Simulation summary

[PBE+D3(BJ)] CuBr2 (space group C2/m, monoclinic), sheet, 3L: energy of cleavage = 0.31 J/m2
[PBE] HgAl2O4 (space group Fd-3m, cubic): calculated density = 6.76 g/cc, cohesion energy = 4.92 eV atom⁻¹
[r2SCAN+rVV10] TaSiICl7 (space group Pm): atomic volume = 28.3 A^3/atom
[r2SCAN+rVV10] Li2TeO3 (space group Cmc2_1, orthorhombic): calculated density = 4.05 g/cc, E_compound − E_competing phases = 76 meV per atom, cohesion energy = 4.11 eV atom⁻¹
[PET-OMat-S (machine-learned potential)] half-Heusler LuPtSb: E_f = -1.19 eV atom⁻¹
[r2SCAN+rVV10] GeS (space group Pca21), (010) surface: surface IE (semilocal DFT) = 4.78 eV, surface semilocal EA = 3.93 eV [observed: GeS (Pnma): surface electron affinity = 4.11 eV (photoemission ionisation energy minus band gap); GeS (orthorhombic (GeS-type, Pnma)): surface ionisation energy = 5.7 eV (photoemission)]
[r2SCAN] CsBeF3 (space group Cmc2_1, orthorhombic): magnetic moment per atom = 0.00 μB/atom
[PBE] NiCuAl2 (space group P4/mmm): atomic volume = 12.7 A^3/atom